First-principles data

1. LaNiZn (C2/m): r²SCAN states at the Fermi level 0.64 per eV per atom
2. TiMo2AlC2 (P63/mmc): r²SCAN (remark: without LO-TO splitting) highest zone-center phonon 725 cm-1 [experiment: highest zone-centre phonon 704.2 cm⁻¹ (powder, Raman)]
3. C11H7N (P21), +2.25% biaxial strain in the (001) plane, other dimensions held: r²SCAN+D3(BJ) mean distance to the nearest neighbour 1.141 Å, shortest distance from H to its first shell of neighbours 1.082 Å, longest distance from H to its first shell of neighbours 1.085 Å
4. Al4 Ga1 Sb5 (I-4): r²SCAN magnetic moment 0.0 μB/atom
5. Ca1 O5 Ti2 (C2): r²SCAN shifted to the HSE06 gap refractive index at 589 nm (at 3° from a) 2.17, refractive index at 589 nm (nearly perpendicular to the ab plane) 2.18, refractive index at 589 nm (along b) 2.26
6. C<sub>15</sub>H<sub>15</sub>BrO<sub>3</sub> (P2<sub>1</sub>): r²SCAN+rVV10 field gradient Vzz (Br) 74.7 ×10²¹ V/m², field gradient's asymmetry (Br) 0.13, quadrupole coupling size (Br) 558 MHz, highest NQR line (Br) 280 MHz
7. Au1 Ga4 Te7 (Pmn2<sub>1</sub>): r²SCAN+rVV10 band centre from the Fermi level (filled shells, Te 5s) -11.11 eV, electrons per atom (filled shells, Te 5p) 4.2, band centre from the Fermi level (filled shells, Te 5p) -2.66 eV
8. Mg2 O8 Zr3 (C2/m): SevenNet-0 (machine-learned potential) lowest optical phonon at the zone centre (negative if imaginary) 93.53 cm⁻¹
9. K1 O3 V1 (Pbcm): r²SCAN shear modulus 11 GPa, Young's modulus 31 GPa
10. Cl5 O4 Re2 (P1): r²SCAN+rVV10 highest phonon frequency 1070 cm-1, highest longitudinal phonon frequency at gamma 1070 cm-1, mean phonon frequency 290 cm-1, Debye temperature of the mean phonon frequency 556 K, widest phonon gap 467 cm-1, zero point energy 53.9 meV/atom
11. beta-GeS<sub>2</sub>: a photodiode's simulation (drift-diffusion, with HSE06's gap and AMSET on r²SCAN's bands) photodiode bandwidth 3.44 GHz, bandwidth-efficiency product 3.44 GHz, saturation current density 217.6 A/cm², quantum efficiency at 213 nm 100 %
12. NbW (Cmmm): AM05 volume 16 Å³/atom